First-principles data

Calculations on YScAsTe [R3m] with r²SCAN+rVV10 (remark: metallic, and in good metals electrons carry most of the heat) yield a κ$_e$ at 300 K (Wiedemann–Franz, r2SCAN) of 16 W/(m·K), a bulk-to-shear modulus ratio of 1.53, a longitudinal elastic wave velocity (v$_l$) of 5.06 km s⁻¹, a shear wave velocity of 2.99 km s⁻¹, a mean acoustic wave velocity of 3.31 km s⁻¹, a Debye temperature θ$_D$ of 339 K and an amorphous limit of the lattice thermal conductivity of 0.72 W/(m·K). With r2SCAN, we obtain for MoRu$_3$ [P$\bar{6}$m2, No. 187] (remark: metallic, and in good metals electrons carry most of the heat) a κ$_e$ (Wiedemann–Franz, 300 K) of 41 W/(m·K), a bulk-to-shear modulus ratio of 2.09, a longitudinal elastic wave velocity (v$_l$) of 6.61 km s⁻¹, a shear wave velocity of 3.58 km s⁻¹, a mean acoustic wave velocity of 3.99 km s⁻¹, a Debye temperature θ$_D$ of 493 K and an amorphous limit of the lattice thermal conductivity of 1.3 W/(m·K). Calculations on Pt$_2$PdGa [P4/mmm, No. 123] with r2SCAN (remark: metallic, and in good metals electrons carry most of the heat) yield a κ$_e$ (Wiedemann–Franz, 300 K) of 140 W/(m·K), a bulk-to-shear modulus ratio of 3.30, a longitudinal elastic wave velocity (v$_l$) of 4.39 km s⁻¹, a shear wave velocity of 2.04 km s⁻¹, a mean acoustic wave velocity of 2.30 km s⁻¹, a Debye temperature θ$_D$ of 278 K and an amorphous limit of the lattice thermal conductivity of 0.78 W/(m·K). Calculations on HfZrGeC [P$\bar{6}$m2, No. 187] with r2SCAN (remark: metallic, and in good metals electrons carry most of the heat) yield a κ$_e$ (Wiedemann–Franz, 300 K) of 21 W/(m·K), a bulk-to-shear modulus ratio of 1.61, a longitudinal elastic wave velocity (v$_l$) of 5.66 km s⁻¹, a shear wave velocity of 3.30 km s⁻¹, a mean acoustic wave velocity of 3.66 km s⁻¹, a Debye temperature θ$_D$ of 430 K and an amorphous limit of the lattice thermal conductivity of 1.1 W/(m·K). With r2SCAN, we obtain for MgRh$_3$B [Pm$\bar{3}$m, No. 221] (remark: metallic, and in good metals electrons carry most of the heat) a κ$_e$ (Wiedemann–Franz, 300 K) of 35 W/(m·K), a bulk-to-shear modulus ratio of 1.85, a longitudinal elastic wave velocity (v$_l$) of 6.30 km s⁻¹, a shear wave velocity of 3.53 km s⁻¹, a mean acoustic wave velocity of 3.93 km s⁻¹, a Debye temperature θ$_D$ of 492 K and an amorphous limit of the lattice thermal conductivity of 1.3 W/(m·K). With r2SCAN, we obtain for Y$_2$Ni$_2$Si [Immm, No. 71] (remark: metallic, and in good metals electrons carry most of the heat) a κ$_e$ (Wiedemann–Franz, 300 K) of 17 W/(m·K), a bulk-to-shear modulus ratio of 2.57, a longitudinal elastic wave velocity (v$_l$) of 5.13 km s⁻¹, a shear wave velocity of 2.59 km s⁻¹, a mean acoustic wave velocity of 2.91 km s⁻¹, a Debye temperature θ$_D$ of 332 K and an amorphous limit of the lattice thermal conductivity of 0.84 W/(m·K). With r2SCAN, we obtain for SrLa$_2$Ag$_3$ [P4/mmm, No. 123] (remark: metallic, and in good metals electrons carry most of the heat) a κ$_e$ (Wiedemann–Franz, 300 K) of 19 W/(m·K), a bulk-to-shear modulus ratio of 2.41, a longitudinal elastic wave velocity (v$_l$) of 3.21 km s⁻¹, a shear wave velocity of 1.66 km s⁻¹, a mean acoustic wave velocity of 1.86 km s⁻¹, a Debye temperature θ$_D$ of 181 K and an amorphous limit of the lattice thermal conductivity of 0.39 W/(m·K). With r2SCAN, we obtain for TaNb$_2$Ga [P4/mmm, No. 123] (remark: metallic, and in good metals electrons carry most of the heat) a κ$_e$ (Wiedemann–Franz, 300 K) of 34 W/(m·K), a bulk-to-shear modulus ratio of 2.21, a longitudinal elastic wave velocity (v$_l$) of 5.27 km s⁻¹, a shear wave velocity of 2.80 km s⁻¹, a mean acoustic wave velocity of 3.13 km s⁻¹, a Debye temperature θ$_D$ of 361 K and an amorphous limit of the lattice thermal conductivity of 0.91 W/(m·K). With r2SCAN, we obtain for BaNiSn$_2$ [R$\bar{3}$m, No. 166] (remark: metallic, and in good metals electrons carry most of the heat) a κ$_e$ (Wiedemann–Franz, 300 K) of 35 W/(m·K), a bulk-to-shear modulus ratio of 1.81, a longitudinal elastic wave velocity (v$_l$) of 3.83 km s⁻¹, a shear wave velocity of 2.16 km s⁻¹, a mean acoustic wave velocity of 2.41 km s⁻¹, a Debye temperature θ$_D$ of 238 K and an amorphous limit of the lattice thermal conductivity of 0.50 W/(m·K). Calculations on Nb$_2$Se [C2/m, No. 12] (at 300 K) with r2SCAN (remark: metallic, and in good metals electrons carry most of the heat; the lattice part leaves out scattering by electrons, so may be too high) yield a κ$_e$ (Wiedemann–Franz, 300 K) of 6.7 W/(m·K), a lattice heat conductivity of 7.0 W/(m·K), a lattice thermal conductivity κ$_l$ in the absence of isotopic disorder of 7.2 W/(m·K), a lattice thermal conductivity at a crystallite size of 100 nm of 4.9 W/(m·K), a phonon thermal diffusivity of 3.4 mm²/s, an isochoric volumetric heat capacity of 2.08 MJ/(m³ K) and a mode-heat-capacity-weighted average anharmonic linewidth as a percentage of frequency of 0.52. With r2SCAN, we obtain for fcc Ca [Fm-3m] (remark: metallic, and in good metals electrons carry most of the heat) a κ$_e$ (Wiedemann–Franz, 300 K) of 120 W/(m·K), a bulk-to-shear modulus ratio of 1.95, a longitudinal elastic wave velocity (v$_l$) of 4.42 km s⁻¹, a shear wave velocity of 2.44 km s⁻¹, a mean acoustic wave velocity of 2.72 km s⁻¹, a Debye temperature θ$_D$ of 231 K and an amorphous limit of the lattice thermal conductivity of 0.42 W/(m·K). Experiment gives it a longitudinal speed of sound of 4180 m/s (fcc (A1), 348 K), a transverse speed of sound of 2210 m/s (α (Cu type, fcc)) and a Debye temperature of 230 K (compiled low-temperature limit). With r2SCAN, we obtain for LaRhZnGe2 [I-4m2] (remark: metallic, and in good metals electrons carry most of the heat) a κ$_e$ (Wiedemann–Franz, 300 K) of 13 W/(m·K), a bulk-to-shear modulus ratio of 2.45, a longitudinal elastic wave velocity (v$_l$) of 4.58 km s⁻¹, a shear wave velocity of 2.35 km s⁻¹, a mean acoustic wave velocity of 2.64 km s⁻¹, a Debye temperature θ$_D$ of 294 K and an amorphous limit of the lattice thermal conductivity of 0.73 W/(m·K).